Simulation summary

## Np<sub>2</sub>N<sub>2</sub>Se in P-3m1
DFT (r2SCAN) results
maximum spin moment within an atomic sphere: 2.53 μ_B

## GeO<sub>2</sub> in Ama2
DFT (r2SCAN) results
shear elastic modulus: 20.7 GPa
Young's modulus: 50.8 GPa
Poisson's coefficient ν: 0.22
crystallographic density D<sub>x</sub>: 3.56 g/cm³
B: 29.9 GPa
universal anisotropy index A^U: 0.33
experimental value: GeO2 (amorphous, vitreous): Young's modulus = 43.3 GPa (298 K), Poisson's ratio = 0.197 (298 K); GeO2 (rutile, P42/mnm): density = 6.26 g/cm³ (X-ray), bulk modulus = 258 GPa (K' fixed at 7); GeO2 (tetragonal, P42/mnm): shear modulus = 150 GPa

## CaAu8Ga4 in I4/mmm
DFT (r2SCAN) results
g(E<sub>F</sub>): 0.32 per eV per atom

## ScRuZn in I4mm
DFT (r2SCAN) results
bulk resistivity times mean free path along the axis where the product is largest: 24.7 ×10⁻¹⁶ Ω m²

## IrGe in Pnma
MACE-MPA-0 (machine-learned potential) results
heat of formation: -0.33 eV per atom
experimental value: formation enthalpy = -66.2 kJ/mol (by direct synthesis calorimetry)

## Mo5NiRh6 in Immm
DFT (r2SCAN) results
Im ε<sub>inter</sub> at ħω = 3 eV: 28
Im ε<sub>inter</sub> at ħω = 5 eV: 9.0

## Ag<sub>2</sub>Al in C2/c, (100) face, 10.6 Å slab
DFT (r2SCAN) results
mean nearest-neighbour distance: 2.702 Å
vertical distance between the film's topmost and bottommost nuclei: 9.322 Å
minimum distance between any two atoms: 2.663 Å

## fluoborite (Mg<sub>3</sub>(BO<sub>3</sub>)F<sub>3</sub>), vacant oxygen site
DD-RSH-CAM results
remark: further charges may be stable
(-/2-) level relative to the valence band maximum: 9.23 eV
(-/2-) level's depth below the conduction band minimum: 1.50 eV

## Cu<sub>3</sub>POSe<sub>3</sub> in Cm, chromium substituting for copper, Wyckoff position 4b at (0.17, 0.28, 0.59), most favourable chemical potential limit for the defect
r²SCAN with HSE06 band edges results
midgap formation energy: 3.84 eV

## CaMgSnO<sub>4</sub> in Imma
DFT (r2SCAN) results
clamped-ion dielectric permittivity ε(∞): 3.34
ionic permittivity: 5.57
refractive index n: 1.83
refractive index anisotropy (Δn): 0.103
sub-bandgap reflectance: 0.086
electronic contribution to the polarizability: 9.58 Å³ per formula unit

## LaNi<sub>3</sub>Cu<sub>2</sub> in Cmmm
DFT (r2SCAN) results
number of electrons in occupied 3d states per Cu atom: 9.7
occupied Cu 3d band center relative to the Fermi level: -3.10 eV

## Ba2CoO4 in Pnma, (101) surface, ending in 2 O over Ba, from the bulk band edges
hybrid DFT (HSE06) results
surface ionisation energy: 5.58 eV

## Mg<sub>5</sub>O<sub>4</sub>(OH)<sub>2</sub> in P-3m1
r²SCAN with spin–orbit coupling results
spin splitting of the valence band: 0.00 meV
valence-band spin-splitting strength α<sub>v</sub>: 0.00 eV Å
CB spin splitting: 0.00 meV
spin-splitting parameter α of the conduction band: 0.00 eV Å

## LaGaGe in Cc
DFT (r2SCAN) results
Im ε<sub>inter</sub> at ħω = 0.5 eV: 63
Im ε<sub>inter</sub> at ħω = 0.75 eV: 43
Im ε<sub>inter</sub> at ħω = 1 eV: 34
Im ε<sub>inter</sub> at ħω = 1.25 eV: 28
Im ε<sub>inter</sub> at ħω = 1.5 eV: 24
Im ε<sub>inter</sub> at ħω = 2 eV: 16

## Au<sub>4</sub>Ag<sub>2</sub>ZnCd in I4/mmm
hybrid DFT (HSE06) results
cell volume per atom: 17.5 Å³/atom

## MnP<sub>2</sub>S<sub>6</sub> in C2/c
DFT (r2SCAN) results
effective mass of holes at 9° to the bc-plane normal: 1.6 m0
m<sub>h</sub>* (∥ b): 1.6 m0
hole band mass in a direction inclined at 9° to [001]: 3.9 m0